Simulation summary

monoclinic CaBiCrO₅ [P2₁/c, No. 14] was studied in HSE06, where its calculated electronic band gap equals 2.22 eV. orthorhombic Mn₂CoPt₂Fe₃ [Amm2, No. 38] was studied in PBEsol, where its average DOS within approximately ±0.2 eV of the Fermi level equals 0.780 states/eV per atom, its degree of spin polarisation around EF equals -32.27 % and its maximum local spin moment equals 3.295 μB. Within HSE06, monoclinic CuHgGaTe₃ [Cm, No. 8] is found to have a calculated electronic band gap of 0.50 eV. cubic SiC₂N₄ (110) on a cubic GaAs (110) substrate was studied in r2SCAN+rVV10, where its minimum interfacial distance equals 1.93 Å. A boron-site vacancy (VB) in rhombohedral MgB₉N [R3̄m, No. 166] (18h site at (0.11, 0.89, 0.54)) was studied in r2SCAN with HSE06 band edges, where its zero-phonon line for hole capture in charge state -2 equals 2.07 eV, its Franck–Condon relaxation energy on hole trapping by the -2 charge state equals 0.53 eV, its avg. phonon energy (h⁺ capture at q = -2) equals 64 meV, its lower limit of the Huang-Rhys parameter for hole capture at q = -2 equals 8.3, its classical activation energy for non-radiative capture of a hole by the defect with charge -2 equals 1.11 eV and its PL peak position for radiative hole capture by the -2 charge state equals 1.54 eV. HfZr3 [Pmmn] was studied in r²SCAN, where its average partial charge on hafnium by Bader partitioning equals -0.71 e and its average partial charge on zirconium by Bader partitioning equals 0.24 e. cubic RbCl (100) on a trirutile ZnSb₂O₆ (100) substrate was studied in r2SCAN+rVV10, where its interface separation energy equals 0.456 J/m², its minimum interfacial distance equals 2.61 Å and its interface dipole equals -2.73 eV. C15H18N2 [P-1] was studied in r2SCAN+rVV10, where its energy above hull (E_hull) equals 115 meV per atom, its E_coh equals 4.86 eV atom⁻¹ and its D_calc equals 1.25 g/cc. Within r²SCAN, rhombohedral MgV₂TaO₆ [R3, No. 146] is found to have a lattice parameter a of 5.128 Å, a lattice parameter c of 14.13 Å, a D_calc of 6.242 g/cc and an average distance from each atom to its closest neighbor of 1.996 Å. A ruthenium-on-indium substitution (RuIn) in a-InGaZnO₄ (average over sites) was studied in HSE06 (remark: this method failed its lab check; a learned potential made the glass), where its (+2/+3) thermodynamic transition level above the valence band edge equals 0.21 eV, its (+2/+3) thermodynamic transition level below the conduction band edge equals 2.48 eV, its (+1/+2) thermodynamic transition level above the valence band edge equals 1.31 eV, its (+1/+2) thermodynamic transition level below the conduction band edge equals 1.38 eV, its (0/+1) thermodynamic transition level above the valence band edge equals 2.32 eV and its (0/+1) thermodynamic transition level below the conduction band edge equals 0.37 eV. trigonal BaZnOSe [P3m1, No. 156] was studied in r²SCAN, where its energy above hull (E_hull) equals 63 meV per atom, its E_coh equals 4.17 eV atom⁻¹ and its D_calc equals 5.39 g/cc. Within PBEsol, a neutral La vacancy in La2Ag4InGa3 [P-4m2] (30-atom cell) is found to have an average DOS within approximately ±0.4 eV of the Fermi level of 0.572 states/eV per atom. Within r2SCAN+U, orthorhombic K₂Co₂F₇ [Ama2, No. 40] is found to have a hole effective mass along [001] of 12 m₀ and a hole effective mass along a of 46 m₀. trigonal Mg₂SrS₃ [P3̄m1, No. 164] was studied in WC, where its E_form equals -1.79 eV atom⁻¹. rhombohedral BaAl₂PbO₆ [R3̄, No. 148] was studied in HLE16, where its conduction-band effective mass equals 0.81 m₀. orthorhombic SrPd₂P [Pnma, No. 62] was studied in r²SCAN, where its E_form equals -0.84 eV atom⁻¹. hexagonal U₂OsAl₃ [P6₃/mmc, No. 194] was studied in r²SCAN, where its average atomic basin volume of uranium from Bader analysis equals 21.9 Å³, its average atomic basin volume of osmium from Bader analysis equals 31.7 Å³ and its average atomic basin volume of aluminum from Bader analysis equals 12.5 Å³. Within HISS, rock salt YN [Fm3̄m, No. 225] (uniaxially strained by -3% along [001]) is found to have a calculated lowest direct band-gap energy E_dir of 1.984 eV, an E(ε) − E(0) of 14.32 meV per atom and a uniaxial stress (+ tensile, − compressive) of -11.12 GPa. Experimentally, unstrained YN (Fm-3m) has a smallest direct gap of 1.45 eV (powder, optical absorption edge). Within r²SCAN, hexagonal SrHfSi₃O₉ [P6̄c2, No. 188] is found to have a nearest-neighbour bond length d(Si–O) of 1.61 Å, a nearest-neighbour bond length d(Hf–O) of 2.08 Å and a nearest-neighbour bond length d(Sr–O) of 2.64 Å. Within r²SCAN, monoclinic Ca₃Ir₂Sn₄ [C2/m, No. 12] is found to have an orbital-resolved DOS at EF for Ca 3d (eV⁻¹ per Ca atom) of 0.26, an orbital-resolved DOS at EF for Ir 5d (eV⁻¹ per Ir atom) of 0.47, an orbital-resolved DOS at EF for Sn 5s (eV⁻¹ per Sn atom) of 0.043 and an orbital-resolved DOS at EF for Sn 5p (eV⁻¹ per Sn atom) of 0.36. Within r²SCAN, orthorhombic Si₂CN₄ [Aea2, No. 41] (uniaxially strained by +2.4% along [100]) (remark: without LO-TO splitting) is found to have a highest phonon wavenumber at q = 0 (without LO–TO splitting) of 2336 cm-1. Within r²SCAN, hexagonal Ta₆CrGa₂ [P6̄2m, No. 189] is found to have a calculated band gap including spin-orbit coupling of 0.00 eV. Within r2SCAN and r2SCAN+rVV10, monoclinic LiNO₂·H₂O [P2₁/c, No. 14] is found to have a maximum polar-mode LO frequency ωLO of 3473 cm-1. Within r2SCAN+U, orthorhombic Ca₂MoO₄ [Pbca, No. 61] is found to have a magnitude of e²qQ/h at the Mo site of 3.94 MHz and a highest pure quadrupole resonance frequency of molybdenum of 1.05 MHz. sulphotsumoite (Bi₃Te₂S) was studied in r2SCAN+rVV10, where its K0 equals 34 GPa. SrCa2CdF8 [Pmmm] was studied in r²SCAN, where its E_form equals -3.79 eV atom⁻¹. tetragonal MnSi₂ [P4/mmm, No. 123] was studied in r²SCAN, where its V/N equals 12.8 Å³ per atom. Within r2SCAN+U, monoclinic K₂Ca₂NpO₆ [C2/m, No. 12] is found to have a V/N of 17.2 Å³ per atom. Li2CoCl4 [P2/m] was studied in r2SCAN+U, where its EFG tensor eigenvalue Vzz for Co equals 8.70 ×10²¹ V/m², its EFG asymmetry parameter η at the Co site equals 0.25, its magnitude of e²qQ/h at the Co site equals 88.4 MHz and its highest pure quadrupole resonance frequency of cobalt equals 18.8 MHz. monoclinic C₇H₅N₃O [P2₁/c, No. 14] was studied in r2SCAN+rVV10, where its nearest-neighbour bond length d(C–H) equals 1.08 Å, its nearest-neighbour bond length d(H–O) equals 1.09 Å, its nearest-neighbour bond length d(C–N) equals 1.16 Å and its shortest C–C bond length equals 1.38 Å. CuCm2(SO4)2(TeO3)2 [P-1] was studied in r2SCAN+U, where its EFG tensor eigenvalue Vzz for S equals 1.95 ×10²¹ V/m², its EFG asymmetry parameter η at the S site equals 0.96, its magnitude of e²qQ/h at the S site equals 3.28 MHz and its highest pure quadrupole resonance frequency of sulfur equals 1.88 MHz. monoclinic KVP₂O₇ [P2₁/c, No. 14] was studied in r2SCAN+U, where its magnetic Curie temperature equals 6.6 K, its TMF equals 9.7 K, its θCW equals 9.7 K, its magnon band width equals 4.2 meV, its spin stiffness D equals 10 meV Å² and its micromagnetic exchange constant equals 0.06 pJ/m.